Simulation summary

We ran r2SCAN+rVV10 on NpCe₂K₂S₆ (space group #12) and found that its elastic constant (C46) is 5.6 GPa. We ran DFT (r2SCAN) on IrRu₂V (space group #63) and found that its density is 13.63 g/cm³, its energy above competing phases is 13 meV/atom, its cohesive energy is 6.40 eV/atom and its states at Fermi level is 0.86 per eV per atom. When Hf₂SrBaO₆ (space group #123) is calculated with DFT (r2SCAN), the density is 7.89 g/cm³, the energy above competing phases is 19 meV/atom and the cohesive energy is 6.99 eV/atom. We ran rVV10 on In₄TeSeS₂ (space group #160) and found that its lowest optical phonon at the zone centre (negative if imaginary) is 18.43 cm⁻¹. When rock-salt copper monobromide is calculated with hybrid DFT (HSE06), the theoretical least direct gap is 3.71 eV and the theoretical band gap with spin-orbit coupling is 1.96 eV. In the lab, CuBr (cubic, F-43m) shows a band gap of 2.94 eV (300 K, direct). In the lab, CuBr (γ, F-43m) shows a band gap of 2.91 eV (298 K, direct). We ran r2SCAN+rVV10 on NiV₆P (space group #143) (remark: doubtful: it includes the strain energy of another functional's geometry) and found that its formation energy is -0.4 eV per atom. We ran hybrid DFT (HSE06) on Ba2CuSi2O7 (space group P-421m) and found that its sizes of the largest moments within atomic spheres (Cu) is 0.77 μB. When silver orthothiophosphate (space group #218) is calculated with hybrid DFT (HSE06), the electronic permittivity is 6.06, the refractive index is 2.46, the birefringence is 0.000, the reflectance below the gap is 0.178 and the electronic polarisability is 24.9 Å³ per formula unit. We ran MS-B86bl on RhPdSrGe₂ (space group #119) (constrained to the CaPdRhGe₂ lattice) and found that its theoretical band gap is 0.0 eV. We ran DFT (PBEsol) on VNb₄Si₃ (space group #15) and found that its density of states within about 0.4 eV of the Fermi level is 0.609 states/eV per atom. We ran DFT (r2SCAN) on AgSbF6 (space group Ia-3) and found that its shear modulus is 12.6 GPa, its Young's modulus is 33.8 GPa, its Poisson ratio is 0.34, its density is 4.97 g/cm³, its hydrostatic bulk modulus is 35.7 GPa and its universal anisotropy index is 0.01. Experiment gives it a density of 4.75 g/cm³ (KSbF6 type, cubic, pycnometry). When Co₂Ti₂Dy (space group #139) is calculated with SevenNet-0 (machine-learned potential) (remark: doubtful: it relaxed to a cell whose proportions differ from the given one's by over 8%), the elastic constant C44 is 36.65 GPa, the Poisson's ratio (Hill average) is 0.391, the longitudinal speed of sound in a polycrystal is 4.777 km/s, the transverse speed of sound in a polycrystal is 2.023 km/s and the elastic Debye temperature is 266.1 K. When electron carriers in Al₂Ge₂O₇ (space group #14) is calculated with HSE06 + SOC, the highest power factor over relaxation time (600 K) is 7.2 ×10¹⁰ W/(m K² s) and the highest power factor over relaxation time (900 K) is 13 ×10¹⁰ W/(m K² s). We ran DFT (r2SCAN) on MoVTaZrS₈ (space group #25) and found that its magnetic moment is 0.1 μB per atom. When PtRhSr₆Ba₂ (space group #225) is calculated with DFT (r2SCAN), the density is 4.07 g/cm³. We ran DFT (r2SCAN) on CaPd5Ga7 (space group Imm2) and found that its volume is 16 Å³ per atom. We ran DFT (r2SCAN) on NiZrHf (space group #8) and found that its formation energy is -0.3 eV per atom. When SnAg₂BeS₄ (space group #121) is calculated with TPSS, the hole mass (harmonic mean over directions) is 0.328 m_e. We ran MN15-L on K₃SbS₂Se₂ (space group #42) and found that its electron effective mass is 0.46 electron masses. We ran PBEsol+D3(BJ) on InTlCl₆ (space group #5) (-2.4% (001) biaxial strain) (remark: doubtful) and found that its hole mass (harmonic mean over directions) is 2.559 m_e. We ran r2SCAN+rVV10 on Tl2LaPuSe4 (space group P2/m) and found that its hole mass (along b) is 11 m_e and its hole mass (at 14° from c) is 47 m_e. We ran r2SCAN+D4 on Hf₃Te₂ (space group #139) and found that its exfoliation energy is 20.4 meV/Å². We ran r2SCAN+rVV10 on ZrTe₂O₆ (space group #14) and found that its formation energy is -2.0 eV per atom. We ran DFT (r2SCAN) on PdCo₅ (space group #123) and found that its density of states within about 0.2 eV of the Fermi level is 0.750 states/eV per atom, its spin polarisation near the Fermi level is -61.76 % and its largest spin moment on one atom is 1.986 μB. We ran DFT (r2SCAN) on Ca3SF3 (space group R-3) (at 600 K) and found that its cubic forces at classical thermal displacements percent of harmonic is 28, its four phonon percent of heat carrying phonons scattering is 13 and its tunnelling percent of conductivity is 28. When In₂TaTi₃ (space group #164) is calculated with MACE-MPA-0 (machine-learned potential), the volume is 18 Å³ per atom. When the aluminum(001)–magnesium oxide (001) (rock salt type) interface is calculated with r2SCAN+rVV10 (remark: this method failed a lab check: a work of adhesion's change between two substrates), the work of separation is 0.52 J/m², the work of adhesion (at most twice the metal's surface energy) is 0.52 J/m² and the contact angle is 124 degrees. We ran DFT (r2SCAN) on Ir₃Te₂Se₄ (space group #12) and found that its formation energy is -0.4 eV per atom. We ran r2SCAN+U on Mn₃BeO₄ (space group #31) and found that its magnetic moment is 0.0 μB per atom. When Na2Li3FeO4 (space group Pnnm) is calculated with r2SCAN+U, the rms displacement at 298 K (Fe, a) is 0.072 Å, the rms displacement at 298 K (Fe, b) is 0.075 Å, the rms displacement at 298 K (Fe, c) is 0.070 Å, the rms displacement at 298 K (O, a) is 0.084 Å, the rms displacement at 298 K (O, b) is 0.099 Å and the rms displacement at 298 K (O, c) is 0.092 Å. We ran r2SCAN+rVV10 on C₃H₉Cl₃N₂Si (space group #14) and found that its energy above hull is 233 meV/atom, its cohesive energy is 3.89 eV/atom and its density is 1.62 g/cm³. When MgCr2O4 (space group Cmcm) is calculated with RPBE, the spin moment of Cr is 2.32 μB. Measurements on MgCr2O4 (I41/amd) find an ordered moment of 2.08 μB (for Cr, neutron diffraction).